Computed values

According to DFT (PBEsol), mercury lead oxide (HgPbO3) (R3c) has a V/N of 14.1 Å3/atom.
At the HSE06 hybrid DFT level, ScAlCO (P63mc) shows a V/N of 11.5 Å3/atom. Measurements on ScAlCO (R-3m) find a volume of 11.55 Å³/atom (293 K, diffraction).
At the PET-OMAD-S (machine-learned potential) level, mercury indium selenide (HgIn2Se2) (R-3m) (remark: doubtful: it relaxed to a cell whose proportions differ from the given one's by over 8%) shows a V/N of 30.1 Å3/atom.
According to r2SCAN meta-GGA, magnesium nickel oxide (MgNi3O7) (R-3) has a V/N of 10.2 Å3/atom.